Calculated properties

Calculations on GaVNbC [P-6m2, hexagonal] with DFT (r2SCAN) yield a Drude plasma energy ħΩ_p of 3.25 eV, a v_F,rms of 3.41 ×10⁵ m/s, an interconnect figure of merit ρλ of 18.5 ×10⁻¹⁶ Ω m², a smallest principal plasma frequency of 1.67 eV, a largest principal plasma frequency of 3.80 eV and a resistivity × MFP along the best axis of 14.0 ×10⁻¹⁶ Ω m². With r2SCAN+U, we obtain for cubic Ni3B7O13I boracite a magnitude of the Ni spin magnetic moment with spin-orbit coupling of 1.69 μB. Calculations on In2AlAs2Sb [I-4m2] (at 6 GPa) with r2SCAN0 yield a calculated VBM–CBM gap of 2.11 eV. With DFT (PBEsol), we obtain for ZrO2 [P42/nmc] (+2% uniaxial strain along [001]) (remark: without LO-TO splitting) a highest phonon wavenumber at q = 0 (without LO–TO splitting) of 637 1/cm. Measurements on unstrained ZrO2 (tetragonal, P42/nmc) find a highest zone-centre phonon of 648 cm⁻¹ (powder, Raman spectroscopy). Calculations on the In_{Cd} defect in MoAl6Cd4O16 [I-43m, cubic] with r2SCAN with HSE06 band edges yield a charge-state transition level (0/+) referenced to the VBM of 3.92 eV, a charge-state transition level (0/+) under the CBM of 0.82 eV, a charge-state transition level (-/0) referenced to the VBM of 4.38 eV and a charge-state transition level (-/0) under the CBM of 0.37 eV. With r2SCAN+rVV10, we obtain for V2PdNa2O7 [C2/c, monoclinic] a magnetization M of 0.00 μ_B/atom. With r2SCAN with HSE06 band edges, we obtain for the Li_{Ca} defect in CaBa2F6 [Immm, orthorhombic] (remark: further charges may be stable) a number of singly occupied orbitals in the 0 charge state of 1 and a number of singly occupied orbitals in the -1 charge state of 0.00. Calculations on Zn2HgSe3 [Cc, monoclinic] with DFT (r2SCAN) yield a crystal density of 6.35 g/cm³, an energy above the convex hull of competing phases of 11 meV/atom and a cohesive energy of 2.48 eV atom⁻¹. Calculations on the v_{Ga} defect in AlGaSb2 [R3m, rhombohedral] (defect formation energy minimized over growth conditions) with r2SCAN+rVV10 with HSE06 band edges yield a defect formation energy with E_F halfway between the VBM and CBM of 2.01 eV. Calculations on TiAl2Br8 [C2/c, monoclinic] with r2SCAN+U+rVV10 yield a modulus of rigidity (G) of 6.9 GPa, a Young's modulus of 17.5 GPa, a Poisson's ratio (μ) of 0.26, a crystal density of 3.67 g/cm³, a K of 11.4 GPa and an elastic anisotropy index Aᵁ of 1.1. Calculations on TaNi9Sn2 [P4/mmm] with DFT (r2SCAN) yield a Ni–Ni nearest-neighbor distance of 2.54 angstrom, a NN Ta–Ni separation of 2.54 angstrom and a NN Ni–Sn separation of 2.60 angstrom. With DFT (r2SCAN), we obtain for CuMgGdAs2 [P3m1, trigonal] an electron band mass of 0.62 m₀. Calculations on Fr5PaO5 [C2/m] with r2SCAN+rVV10 yield a zz component of the Pa electric-field-gradient tensor in its principal axis system of 73.8 ×10²¹ V/m² and an asymmetry parameter η of the Pa EFG tensor of 0.07. With DFT (r2SCAN), we obtain for AlAu6Sr [R-3m, rhombohedral] (remark: metallic, and in good metals electrons carry most of the heat) a K/μ of 6.99, a longitudinal wave velocity of 2.98 km/s, a speed of sound (transverse waves) of 1.03 km/s, a Debye-averaged speed of sound of 1.18 km/s, a Debye temperature T_D of 125 K and a theoretical minimum κ_L of 0.36 W/m-K. Calculations on Al3Fe4Si [I4/mmm, tetragonal] with DFT (r2SCAN) yield an incompressibility of 102 GPa. With hybrid DFT (HSE06), we obtain for Rh5Hf2As [Pbam, orthorhombic] a calculated VBM–CBM gap of 0.00 eV.